Computed values

YRu2P2 (I4/mmm) was studied in DFT (PBEsol), where its average volume per atom equals 15.2 Å³ per atom. ScInN2 (No. 156) (under biaxial strain of +2.4% in the (0001) plane) was studied in MACE-MPA-0 (machine-learned potential), where its average volume per atom equals 15.5 Å³ per atom. In the lab, Li2AuGa (F-43m) shows a volume of 14.81 Å³/atom (diffraction). Within optB88-vdW, Li2AuGa (No. 216) is found to have an average volume per atom of 15.3 Å³ per atom. Within r²SCAN+U, SrFeO4 (No. 62) is found to have an average volume per atom of 13.7 Å³ per atom. VNiB2 (No. 62) was studied in DFT (PBE), where its average volume per atom equals 8.7 Å³ per atom. When ScS (Fm-3m) at ambient pressure is measured, the volume is 17.23 Å³/atom (diffraction). Within DFT (PBE), rock-salt ScS (No. 225) (under 5 GPa) is found to have an average volume per atom of 16.9 Å³ per atom. Within r2SCAN meta-GGA, TlAgO2 (No. 166) is found to have an average volume per atom of 16.3 Å³ per atom. When CaFeO2Cl (C2/m) is measured, the volume is 16.21 Å³/atom (diffraction). Within r²SCAN+U, CaFeO2Cl (No. 12) is found to have an average volume per atom of 16.3 Å³ per atom. Within DFT (PBEsol), GaBAs2 (No. 160) (under biaxial strain of +0.8% in the (0001) plane) is found to have an average volume per atom of 18.2 Å³ per atom. BaOsO3 (No. 221) was studied in r2SCAN meta-GGA, where its average volume per atom equals 13.1 Å³ per atom. Within DFT (PBEsol), SnOS (P213) is found to have an average volume per atom of 15.7 Å³ per atom. As measured, MoO(PO4) (Cc) has a volume of 12.23 Å³/atom (300 K, diffraction). MoO(PO4) (No. 9) was studied in r²SCAN+U, where its average volume per atom equals 12.4 Å³ per atom. AlSi2P5 (No. 36) was studied in r2SCAN meta-GGA, where its average volume per atom equals 16.8 Å³ per atom. Within r²SCAN+rVV10, 1T-ZrSe2 (P-3m1) is found to have an average volume per atom of 25.6 Å³ per atom. Within r2SCAN meta-GGA, PaRu2In (No. 225) is found to have an average volume per atom of 18.4 Å³ per atom. Within r2SCAN meta-GGA, Nd8Pt9Sb7 (No. 216) is found to have an average volume per atom of 25.2 Å³ per atom. In experiments on GaAs (F-43m) at ambient pressure, the volume is 22.59 Å³/atom (diffraction). Within DFT (PBEsol), cubic GaAs (under 1.5 GPa) is found to have an average volume per atom of 22.2 Å³ per atom. Bi2TeO4Br2 (No. 139) was studied in r²SCAN+rVV10, where its average volume per atom equals 18.1 Å³ per atom. In the lab, LuPd2Sn (Fm-3m) shows a volume of 18.34 Å³/atom (diffraction). LuPd2Sn (Fm-3m) was studied in DFT (PBEsol), where its average volume per atom equals 18.2 Å³ per atom. Within r2SCAN meta-GGA, Li7Mn7Ni6Ge7 (R3) is found to have an average volume per atom of 12.6 Å³ per atom. Within PBE+D3(BJ), WMoSe2Te2 (No. 187) is found to have an average volume per atom of 21.9 Å³ per atom. BaMg3Pt2 (No. 191) was studied in r2SCAN meta-GGA, where its average volume per atom equals 22.6 Å³ per atom. In the lab, AlN (P63mc) shows a volume of 10.43 Å³/atom (diffraction). Within DFT (PBE), wurtzite AlN (No. 186) is found to have an average volume per atom of 10.6 Å³ per atom. LaNi3Pb2 (No. 191) (under 1.5 GPa) was studied in SevenNet-l3i5 (machine-learned potential), where its average volume per atom equals 19.4 Å³ per atom. Ca2MgP2 (P21/c) was studied in r2SCAN meta-GGA, where its average volume per atom equals 23.4 Å³ per atom. Fe3V2O8 (No. 12) was studied in r2SCAN meta-GGA, where its average volume per atom equals 10.9 Å³ per atom. In experiments on RbAlO2 (Fd-3m), the volume is 15.47 Å³/atom (diffraction). RbAlO2 (No. 10) was studied in r2SCAN meta-GGA, where its average volume per atom equals 16.2 Å³ per atom. Experiment gives BaTm2NiO5 (Immm) a volume of 13.41 Å³/atom (diffraction). BaTm2NiO5 (No. 127) was studied in r2SCAN meta-GGA, where its average volume per atom equals 12.6 Å³ per atom. Sc2CICl (No. 156) was studied in r²SCAN+rVV10, where its average volume per atom equals 20.6 Å³ per atom. In experiments on TaVO5 (Pnma), the volume is 16.19 Å³/atom (diffraction). Within PET-MAD-S 1.6 (machine-learned potential), TaVO5 (Pm) is found to have an average volume per atom of 12.4 Å³ per atom. Within DFT (PBE), TaRh2B2 (No. 144) is found to have an average volume per atom of 11.4 Å³ per atom. LaPd2Sb2 (No. 129) was studied in r2SCAN meta-GGA, where its average volume per atom equals 23.0 Å³ per atom.